{"formula": "ilmenite LiNbO₃", "xc": "DFT (r2SCAN)", "remark": "without LO-TO splitting", "highest phonon wavenumber at q = 0 (without LO–TO splitting) [1/cm]": 789, "expt.": "highest zone-centre phonon = 738 cm⁻¹ (powder, Raman scattering)"}